CsAlP2Se2S5 [C2, No. 5] by DFT-HSE06 => calculated bandgap energy 3.22 eV
delafossite CuAlO2 [R-3m, No. 166] by DFT-HSE06 => calculated bandgap energy 3.49 eV
Sr2MgGe2O7 [P-421m, No. 113] by DD-r2SCANH with spin-orbit coupling => calculated bandgap energy 7.41 eV
TcP (technetium phosphide) [F-43m, No. 216] by HSE06+D3 => calculated bandgap energy 0.37 eV
Nb2NiSeS4 [Cmcm, No. 63] by DFT-HSE06 => calculated bandgap energy 0.00 eV
CdSnP2 chalcopyrite by HSEsol => calculated bandgap energy 1.20 eV [lab value: band gap = 1.17 eV (chalcopyrite, direct, lowest interband transition A)]
Sb2SiTe4 [R-3m] by rev-vdW-DF2 => calculated bandgap energy 0.07 eV
B2 PbSe by DFT-HSE06 => calculated bandgap energy 0.00 eV [lab value: PbSe (Fm-3m): band gap = 0.27 eV (powder, diffuse reflectance)]
Cs2KErF6 (cesium potassium erbium fluoride) [I4/m, No. 87] by DFT-HSE06 (remark: 4f levels left out) => calculated bandgap energy 8.80 eV
Al2SiO5 [Pnnm], at 8 GPa by evGW@r2SCAN => calculated bandgap energy 8.67 eV [lab value: Al2SiO5 (andalusite, Pnnm) at ambient pressure: band gap = 9.2 eV (300 K, normal-incidence specular reflectance)]
MgGa4 intermetallic [I4/m, No. 87] by DFT-HSE06 => calculated bandgap energy 0.00 eV
Cs2HfS4 [Pbca] by DFT-HSE06 => calculated bandgap energy 3.12 eV
C14H6N2O4 [P-1, No. 2] by DFT-HSE06 => calculated bandgap energy 2.43 eV
LiGaSe2 [Pna21] by DFT-HSE06 => calculated bandgap energy 3.19 eV [lab value: band gap = 3.34 eV (single crystal, 298 K)]
TiGaAl intermetallic [P4/nmm, No. 129], same cell size and shape as HfGaAl by DFT-r2SCAN => calculated bandgap energy 0.00 eV
(CF4)(SF4) [Cmc21, No. 36] by HSE06+D3 => calculated bandgap energy 7.08 eV
Ca5(BO3)3F [Cm, No. 8] by DFT-HSE06 => calculated bandgap energy 6.04 eV
Zr2VMoGa2 intermetallic [P-4m2, No. 115] by DFT-r2SCAN => calculated bandgap energy 0.00 eV
Ba2AuScO4 [P4/mmm] by DFT-r2SCAN => calculated bandgap energy 2.22 eV
Sc3TaO7 [C2221] by DFT-HSE06 => calculated bandgap energy 5.05 eV
C15H14Br2O4 [P-1, No. 2] by DFT-HSE06 => calculated bandgap energy 3.39 eV
C3H3CuN2 [P21/c, No. 14] by DFT-HSE06 => calculated bandgap energy 3.89 eV
In2PAs [P3m1, No. 156] by DFT-r2SCAN => calculated bandgap energy 0.50 eV
LiTl2InF6 [Fm-3m] by DFT-HSE06 => calculated bandgap energy 5.14 eV